Computed values

Compound	Symmetry	System	Method	Remark	Result	expt.
ScGaF6	Fm-3m	electrons	HSE06+SOC	-	Seebeck coefficient at 900 K (doping 1e+18 per cm³) -1013 μV/K; Seebeck coefficient at 900 K (doping 1e+19 per cm³) -816 μV/K; Seebeck coefficient at 900 K (doping 1e+20 per cm³) -618 μV/K; Seebeck coefficient at 900 K (doping 1e+21 per cm³) -420 μV/K	-
trigonal Hg₂Zn₄SeTe₅	P3m1	neutral Te vacancy (site 3 of 5), 36-atom supercell	r2SCAN+D3(BJ)	doubtful: the cell, or its vacuum, may be too small for this result	net spin moment of the cell 0.222 μB; largest spin moment on one atom 0.044 μB	-
orthorhombic HfNbC	Fmmm	-	hybrid DFT (HSE06)	-	density of states within about 0.2 eV of the Fermi level 0.383 states/eV per atom	-
monoclinic KSbS₂	C2/c	uniaxial [010] strain of +0.75%	DFT (r2SCAN)	-	lattice constant a 8.830 Å; lattice constant b 9.270 Å; lattice constant c 6.900 Å; density 3.116 g/cm³; mean distance to the nearest neighbour 2.636 Å; shortest distance from S to its first shell of neighbours 2.438 Å	KSbS2 (C2/c): a = 8.75, b = 8.98, c = 6.84 Å (on the paper's own axes); unstrained KSbS2 (monoclinic, C2/c): density 3.26 g/cm³ (X-ray density)
monoclinic LaBiIn₂Te₄	P2/m	-	r2SCAN+rVV10	-	vibrational free energy (50 K) 11 meV/atom; vibrational free energy (100 K) 1 meV/atom; vibrational free energy (200 K) -37 meV/atom; vibrational free energy (298 K) -86 meV/atom; vibrational free energy (600 K) -282 meV/atom; vibrational free energy (1000 K) -602 meV/atom	-
triclinic Ba₂Co(AsO₄)₂	P1̄	-	r2SCAN+U	-	electrons per atom (filled shells, As 4p) 1.2; band centre from the valence band top (filled shells, As 4p) -4.87 eV; electrons per atom (filled shells, O 2p) 5.1; band centre from the valence band top (filled shells, O 2p) -2.63 eV	-
tetragonal AgZn₂AlSe₄	I4̄2m	-	r2SCAN+SOC	-	undoped Seebeck coefficient with scattering by density of states (900 K) -874 μV/K	-
orthorhombic AlGaN₂(100) [wurtzite (11-20)] on an orthorhombic antiperovskite Ba₃GeO(010) substrate	-	-	r2SCAN+rVV10	-	work of separation 1.19 J/m²; shortest distance across 1.77 Å; interface dipole 1.46 eV	-